Calculated properties

Mg₃Ag₃Au₂ (space group Pmmm, No. 47)
functional: DFT (r2SCAN)
unscreened free-electron (Drude) plasma energy: 7.81 eV
lowest principal unscreened plasma frequency: 7.69 eV
lowest plasmon energy ħω_pl: 7.59 eV
plasmonic quality factor −ε_1/ε_2 at 633 nm: 2.9
fraction of incident sunlight absorbed by an opaque specimen: 14 %
light transmittance τ_v of a 10 nm layer: 36 %

K₂YPuSe₄ (space group P2/m, No. 10)
functional: r²SCAN+rVV10
formation energy per atom: -1.95 eV/atom

V₃MoS₈ (space group Cm, No. 8), temp. 600 K
functional: r²SCAN+rVV10
remark: metallic, and in good metals electrons carry most of the heat; the lattice part leaves out scattering by electrons, so may be too high
κ_L along a: 0.98 W/mK
κ_L along b: 26 W/mK
lattice thermal conductivity κ_l in the c direction: 21 W/mK

CoNiRh₂ (space group I4̄m2, No. 119)
functional: DFT (r2SCAN)
magnetic moment per atom: 1.23 Bohr magnetons per atom

RbNa3(NO3)4 (space group R32)
functional: DFT (r2SCAN)
r²SCAN bandgap excluding SOC: 3.45 eV

Zr₂NbSn (space group P4/mmm, No. 123)
functional: DFT (r2SCAN)
unscreened free-electron (Drude) plasma energy: 4.06 eV
lowest principal unscreened plasma frequency: 3.98 eV
lowest plasmon energy ħω_pl: 16.93 eV
fraction of incident sunlight absorbed by an opaque specimen: 41 %
light transmittance τ_v of a 10 nm layer: 20 %
energy width ΔE of the hyperbolic window: 0.00 eV

AgMgVO₄ (space group Pnma, No. 62), Ag_Mg
functional: r²SCAN with HSE06 band edges
unpaired-spin count for q = 0: 1
unpaired-spin count for q = -1: 0.00

Rb₂Pa(IO₃)₆ (space group R3̄, No. 148)
functional: DFT (r2SCAN)
mean atoms-in-molecules (AIM) charge on Rb: 0.91 e
mean atoms-in-molecules (AIM) charge on Pa: 2.78 e
mean atoms-in-molecules (AIM) charge on I: 2.70 e
mean atoms-in-molecules (AIM) charge on O: -1.15 e

HgZn₄S₅ (space group R3m, No. 160)
functional: r²SCAN+rVV10
average volume per atom: 20.5 Å³/atom

HfTi2V6Mn3 (space group Immm), -1.2% biaxial strain in the (001) plane
functional: HISS
electronic density of states near the Fermi level (within about 0.4 eV): 0.587 states/eV per atom
E_strained − E_unstrained: 5.175 meV atom⁻¹
⟨σ_∥⟩ (tension positive): -5.329 GPa

SrGaN (space group P4/nmm), (100) surface, 9.4 Å film
functional: mBEEF
electronic density of states near the Fermi level (within about 0.2 eV): 0.254 states/eV per atom

Pb(OH)Br (lead hydroxybromide) (space group Pnma, No. 62)
functional: DFT (r2SCAN)
highest infrared-active longitudinal optical mode frequency: 3739 cm⁻¹

BiIrO₄ (space group P2₁/c, No. 14)
functional: DFT (r2SCAN)
formation energy per atom: -1.01 eV/atom

In2H2O2SeS (space group Pm)
functional: r²SCAN+D3(BJ)-ATM
direction-averaged optical dielectric constant: 4.676
directionally averaged long-wavelength refractive index: 2.162

Rb₂KPuF₆ (space group P2₁/c, No. 14)
functional: r²SCAN+U
Rb 4p orbital occupancy per atom: 6.0
DOS-weighted average of E − E_VBM over occupied Rb 4p states: -11.24 eV
K 3p orbital occupancy per atom: 6.0
DOS-weighted average of E − E_VBM over occupied K 3p states: -13.40 eV
Pu 6d orbital occupancy per atom: 1.0
DOS-weighted average of E − E_VBM over occupied Pu 6d states: -5.51 eV

Cd₆Se₄TeS (space group Cm, No. 8)
functional: hybrid DFT (HSE06)
electron effective mass m*: 0.11 m_0

Ba₂LaTaO₆ (space group R3̄, No. 148), conduction electrons
functional: HSE06 + spin-orbit coupling
absolute Seebeck coefficient S(T = 300 K) at doping level N = 1e+18 cm⁻³: -565 μV/K
absolute Seebeck coefficient S(T = 300 K) at doping level N = 1e+19 cm⁻³: -375 μV/K
absolute Seebeck coefficient S(T = 300 K) at doping level N = 1e+20 cm⁻³: -231 μV/K
absolute Seebeck coefficient S(T = 300 K) at doping level N = 1e+21 cm⁻³: -90 μV/K

K₂MoO₂(P₂O₇) (space group C2/c, No. 15)
functional: DFT (r2SCAN)
average volume per atom: 15.1 Å³/atom
observed: volume 15.22 Å³/atom (293 K, diffraction)

LiCrSnF6 (space group P312)
functional: r²SCAN+U
size of the Cr NMR quadrupolar coupling C_Q: 1.12 MHz
highest Cr NQR frequency: 0.560 MHz
EFG tensor eigenvalue V_zz for Sn: -3.22 ×10²¹ V/m²
tin electric field gradient (EFG) asymmetry parameter: 0.00
EFG tensor eigenvalue V_zz for F: 7.93 ×10²¹ V/m²
fluorine electric field gradient (EFG) asymmetry parameter: 0.48

Ag₂In₂GeS₆ (space group Cc, No. 9)
functional: DFT (r2SCAN)
root-mean-square displacement of Ag along one axis at 0 K: 0.057 Å
root-mean-square displacement of In along one axis at 0 K: 0.044 Å
root-mean-square displacement of Ge along one axis at 0 K: 0.042 Å
root-mean-square displacement of S along one axis at 0 K: 0.056 Å

C₄H₁₄CdCl₄N₂ (space group P2₁/c, No. 14), free holes
functional: r²SCAN + spin-orbit coupling
highest power factor normalised by the relaxation time at room temperature: 12 ×10¹⁰ W/(m K² s)
highest power factor normalised by the relaxation time at 600 K: 13 ×10¹⁰ W/(m K² s)
highest power factor normalised by the relaxation time at 900 K: 12 ×10¹⁰ W/(m K² s)

Mg₂ZnSe₂S (space group Cmc2₁, No. 36)
functional: DFT (r2SCAN)
electron effective mass m*: 0.22 m_0

Mn3IrRhSe8 (space group Cm), at 4 GPa
functional: hybrid DFT (HSE06)
remark: not the ground state
calculated band gap: 0.00 eV

MgGa₂HfO₆ (space group R3, No. 146)
functional: AK13
electron effective mass m*: 0.48 m_0

Ca₃V₁₀O₂₅ (space group P1, No. 1)
functional: r²SCAN+U
onset of opposite-spin states below the top of the valence band: 2.21 eV
CBM offset between the two spin channels: 0.37 eV

C₆H₁₂N₂O₃ (space group P1̄, No. 2)
functional: r²SCAN+rVV10
conduction-band effective mass along the [110] axis: 2.1 m_0
effective electron mass along c*: 21 m_0
m_e* (4° from [11̄0]): 45 m_0

AcCl₃(101̄1) [P6₃/m]/Si(100) [Fd3̄m]
functional: r²SCAN+rVV10
ideal work of separation (W_sep): 0.531 J m⁻²
shortest interatomic distance across the interface: 2.28 Å
interfacial dipole shift: -0.195 eV

YRu₂SiP (space group I4mm, No. 107), with the lattice vectors of YFe₂SiP
functional: DFT (r2SCAN)
lowest zone-center optical phonon frequency (negative if imaginary): 182.4 cm⁻¹

HgZnS2 (space group Cm)
functional: r²SCAN+rVV10
directional harmonic mean hole mass ⟨1/m_h*⟩⁻¹: 0.266 m_0

non-crystalline HfO₂-Ta₂O₅ (molar ratio 82.4:17.6)
functional: r²SCAN+rVV10
remark: a learned potential made the glass; this method failed its lab check; its conductivities tend to be low
Allen-Feldman thermal conductivity at 100 K: 0.394 W/mK
Allen-Feldman thermal conductivity at 150 K: 0.540 W/mK
Allen-Feldman thermal conductivity at 200 K: 0.652 W/mK
Allen-Feldman thermal conductivity at 250 K: 0.735 W/mK
Allen-Feldman thermal conductivity at 400 K: 0.874 W/mK
Allen-Feldman thermal conductivity at 500 K: 0.919 W/mK

Ba5Re3O15Br (space group P63cm)
functional: DFT (r2SCAN)
shear modulus G: 24.7 GPa
tensile modulus: 65.0 GPa
Poisson ratio (ν): 0.31
density: 6.32 g/cm³
bulk modulus: 58.4 GPa
elastic anisotropy (universal index): 0.02

ZrS4Cl6 (space group P-1)
functional: r²SCAN+rVV10
energy above the convex hull: 1 meV atom⁻¹
E_coh: 3.46 eV/atom
density: 2.55 g/cm³